Task: estimate the r2SCAN+U result for AuFeO₂ (space group P6₃/mmc, No. 194).
Answer: density 9.46 g/cm³ and energy above competing phases 23 meV/atom

Task: estimate the r2SCAN+U+rVV10 result for Fr₃I₈Mn₂ (space group R-3m, No. 166).
Answer: calculated band gap 0.00 eV

Q: What does r2SCAN give for LaCeO2Te (space group I4mm)?
A: The magnetisation is 0.11 T.

Q: What does PBEsol give for N₄TaTiZr₂ (space group Cmmm, No. 65)?
A: The elastic Debye temperature is 655.9 K.

Task: estimate the r2SCAN+rVV10 result for Ba₄SnTe₅ (space group I4/mmm, No. 139).
Answer: shear modulus 18.5 GPa, Young's modulus 47.0 GPa, Poisson ratio 0.27, density 5.27 g/cm³, hydrostatic bulk modulus 33.9 GPa and universal anisotropy index 2.1

Q: What does r2SCAN give for NdO₁₄P₅ (space group Pmna, No. 53)?
A: The volume is 13.1 Å³ per atom.
Measurements on NdO14P5 (P21/c) find a volume of 12.81 Å³/atom (180 K, diffraction).

Q: What does PBEsol give for Al₂GeSe (space group I-42d, No. 122) (4 GPa)?
A: The volume is 22.4 Å³ per atom.

Task: estimate the r2SCAN result for Al₃Au₄MgSr₂ (space group P-4m2, No. 115).
Answer: mean Bader charge (Sr) 1.42 e, mean Bader charge (Mg) 1.51 e, mean Bader charge (Au) -2.18 e and mean Bader charge (Al) 1.46 e

Q: What does r2SCAN+rVV10 give for S₄Sr₂U (space group Pbam, No. 55)?
A: The mean Bader basin volume (Sr) is 19.1 Å³, the mean Bader basin volume (U) is 19.9 Å³ and the mean Bader basin volume (S) is 32.0 Å³.

Task: estimate the r2SCAN+rVV10 with HSE06 band edges result for P63/mmc InSe(0001) on P63/m Ca5P3O12F(11-20).
Answer: valence offset (film less substrate) 1.62 eV and conduction offset (film less substrate) -4.80 eV

Q: What does HSE06 give for Cl₆KOs (space group C2/c, No. 15)?
A: The calculated band gap is 2.21 eV.

Task: estimate the r2SCAN with HSE06 band edges result for interstitial Ti in TiSnO4 (space group Cm) (in the growth that favours it most) (remark: further charges may be stable).
Answer: formation energy with Fermi level at valence band top (charge +4) -8.30 eV and formation energy with Fermi level at valence band top (charge +3) -5.57 eV

Q: What does HSE06 give for BaIn₂Lu (space group P4/mmm, No. 123) (remark: without LO-TO splitting)?
A: The highest zone-center phonon frequency is 107 cm⁻¹.

Q: What does r2SCAN+rVV10 shifted to the HSE06 gap give for Br₆CePt (space group C2/m, No. 12)?
A: The calculated onset above band gap is 0.02 eV, the onset of direct absorption at 10 per μm is 2.25 eV, the direct absorption at 589 nm is 4.6 per μm and the efficiency of an ideal solar cell 0.5 μm thick by direct absorption is 26.4 %.

Q: What does HSE06 give for Cs₂I₈Sr₃ (space group C2/m, No. 12)?
A: The calculated band gap is 5.01 eV.

Q: What does PET-MAD-S 1.6 (machine-learned potential) give for AlKSe₂ (space group C2, No. 5)?
A: The volume is 34.4 Å³ per atom.

Q: What does r2SCAN+rVV10 give for P-3m1 Pr2O2S(01-11) on Fm-3m NaCl(100)?
A: The work of separation is 0.688 J/m², the shortest distance across is 2.31 Å and the interface dipole is 0.275 eV.

Q: What does PBEsol give for α-B (space group R-3m, No. 166) (+1.5% [11-20] uniaxial strain)?
A: The energy relative to the unstrained cell is 2.052 meV/atom and the uniaxial stress, positive in tension is 5.942 GPa.

Task: estimate the r2SCAN+rVV10 result for BiMg₂O₆V (space group Pnma, No. 62).
Answer: net magnetic moment 0.00 μB per atom

Q: What does r2SCAN with HSE06 band edges give for interstitial O (Oᵢ) in FO₂Sb (space group Cc, No. 9) (in equilibrium with the host's decomposition products)?
A: The formation energy with Fermi level at valence band top (charge 0) is 3.09 eV and the formation energy with Fermi level at valence band top (charge -1) is 6.32 eV.

Q: What does r2SCAN give for P₅Tl (space group Pmc2₁, No. 26)?
A: The rms displacement at 298 K (Tl, a) is 0.307 Å, the rms displacement at 298 K (Tl, b) is 0.150 Å, the rms displacement at 298 K (Tl, c) is 0.169 Å, the rms displacement at 298 K (P, a) is 0.104 Å, the rms displacement at 298 K (P, b) is 0.134 Å and the rms displacement at 298 K (P, c) is 0.115 Å.

Q: What does r2SCAN give for LaMg5Ni2 (space group Immm)?
A: The field gradient Vzz (La) is 10.0 ×10²¹ V/m², the field gradient's asymmetry (La) is 0.17, the quadrupole coupling size (La) is 50.0 MHz, the highest NQR line (La) is 10.7 MHz, the field gradient Vzz (Ni) is -1.59 ×10²¹ V/m² and the field gradient's asymmetry (Ni) is 0.56.

Task: estimate the r2SCAN result for CaCd₂EuPb₂ (space group P3m1, No. 156).
Answer: calculated band gap with spin-orbit coupling 0.00 eV

Task: estimate the r2SCAN result for CuGaSc₂ (space group Fm-3m, No. 225).
Answer: reflectance (450 nm) 40 %, reflectance (550 nm) 47 %, reflectance (633 nm) 47 % and reflectance (650 nm) 49 %

Q: What does HSE06 with spin–orbit coupling give for holes in Ruddlesden-Popper Ba₃S₇Zr₂ (space group I4/mmm, No. 139)?
A: The Seebeck coefficient at 600 K (doping 1e+18 per cm³) is 692 μV/K, the Seebeck coefficient at 600 K (doping 1e+19 per cm³) is 494 μV/K, the Seebeck coefficient at 600 K (doping 1e+20 per cm³) is 304 μV/K and the Seebeck coefficient at 600 K (doping 1e+21 per cm³) is 152 μV/K.

Q: What does r2SCAN give for AgAl₃Au₂CaY₂ (space group Amm2, No. 38)?
A: The plasma frequency is 4.03 eV, the rms Fermi velocity is 4.97 ×10⁵ m/s, the resistivity times mean free path is 16.2 ×10⁻¹⁶ Ω m², the lowest plasma frequency is 3.64 eV, the highest plasma frequency is 4.59 eV and the resistivity times mean free path along best axis is 11.3 ×10⁻¹⁶ Ω m².

Q: What does MACE-MPA-0+D3(BJ) (machine-learned potential) give for H₂ILu (space group R-3m, No. 166)?
A: The lowest optical phonon at the zone centre (negative if imaginary) is 39.40 cm⁻¹.

Task: estimate the r2SCAN result for Gd2Hf2O5S2 (space group I4/mmm).
Answer: Curie Weiss temperature -6.4 K

Task: estimate the HSE06 with spin–orbit coupling result for electrons in CdCu₂S₂Se₂Si (space group Fmm2, No. 42).
Answer: highest power factor over relaxation time (300 K) 1.7 ×10¹⁰ W/(m K² s), highest power factor over relaxation time (600 K) 5.3 ×10¹⁰ W/(m K² s) and highest power factor over relaxation time (900 K) 13 ×10¹⁰ W/(m K² s)

Q: What does r2SCAN give for AgAl₄Au₅ (space group Immm, No. 71)?
A: The reflectance (450 nm) is 68 %, the reflectance (550 nm) is 69 %, the reflectance (633 nm) is 67 % and the reflectance (650 nm) is 67 %.

Q: What does PBEsol give for Nb at the Ti position (NbTi) in CuNi₂Ti (space group Pmmn, No. 59) (1/8 substitution)?
A: The substitution energy is 0.58 eV.

Task: estimate the r2SCAN+rVV10 result for the (100) surface of C4H4BrCsN2O3 (space group P21/c) (ending in H over H and O, from the bulk band edges).
Answer: surface electron affinity 2.33 eV